According to lab measurements, Bi2MoO6 (Pbca, Z = 4, diffraction) has a unit cell volume of 490 Å³. According to lab measurements, Ca3PbO (Pm-3m, Z = 1, diffraction) has a unit cell volume of 114 Å³. According to lab measurements, ZnSe (hexagonal, P63mc, 4 atoms per cell) has a unit cell volume of 91 Å³. In the laboratory, SrMn3P4O14 (P21/c, Z = 2, 293 K, diffraction) shows a unit cell volume of 536 Å³. According to lab measurements, SrF2 (C1 (fluorite or antifluorite type), Fm-3m, Z = 4) has a unit cell volume of 193 Å³. In the laboratory, CeMg2Ag (Fm-3m, Z = 4, diffraction) shows a unit cell volume of 388 Å³. In the laboratory, CoCu2Sn (Cu2AlMn type (L21), Fm-3m, 16 atoms per cell) shows a unit cell volume of 214 Å³. According to lab measurements, BaAsPt (P-6m2, Z = 1, single crystal, 100 K, single-crystal X-ray diffraction) has a unit cell volume of 77 Å³. In the laboratory, ScH12Cl3O6 (P21/c, 44 atoms per cell, 173 K, diffraction) shows a unit cell volume of 505 Å³. In the laboratory, BaNiF4 (Cmc21, 24 atoms per cell, 296 K, diffraction) shows a unit cell volume of 350 Å³. According to lab measurements, Cu3Sn (D0_3, Fm-3m, Z = 4) has a unit cell volume of 229 Å³. According to lab measurements, KHgC3S3N3 (P21/m, Z = 2, 293 K, diffraction) has a unit cell volume of 457 Å³. According to lab measurements, CsF (Fm-3m, Z = 4) has a unit cell volume of 217 Å³. According to lab measurements, Ba4NaB10ClO18F2 (P21/c, 72 atoms per cell, 296 K, diffraction) has a unit cell volume of 881 Å³. According to lab measurements, HfSiTe (P4/nmm, 6 atoms per cell, diffraction) has a unit cell volume of 131 Å³. In the laboratory, Mn2Nb (C14, P63/mmc, 12 atoms per cell, powder, second phase present, XRD Rietveld) shows a unit cell volume of 166 Å³. According to lab measurements, CaBPO5 (P3121, 24 atoms per cell, diffraction) has a unit cell volume of 256 Å³. According to lab measurements, NaN3 (F5_1 type, R-3m, hexagonal axes, Z = 3) has a unit cell volume of 174 Å³. According to lab measurements, BaZnGe (P63/mmc, Z = 2, XRD) has a unit cell volume of 166 Å³. In the laboratory, GeMo3 (A15, Pm-3n, 8 atoms per cell) shows a unit cell volume of 120 Å³. According to lab measurements, Si2H2O3 (R-3, hexagonal axes, 84 atoms per cell, diffraction) has a unit cell volume of 1110 Å³. According to lab measurements, Tl2KMoF6 (elpasolite, Fm-3m, 40 atoms per cell, powder diffraction) has a unit cell volume of 724 Å³. According to lab measurements, Pd2As (β, Fe2P type (C22), P-62m, 9 atoms per cell, single crystal, single-crystal X-ray diffraction) has a unit cell volume of 137 Å³. In the laboratory, MoF3 (R-3c, hexagonal axes, Z = 6) shows a unit cell volume of 339 Å³.